DFT results

HSE06 run on CoFeF4 (Pnc2) finished: computed band gap = 3.59 eV
HSEsol run on monoclinic copper germanium sulfide (Cc) finished: computed band gap = 1.13 eV; vs experiment: band gap 1.59 eV (exciton photoluminescence)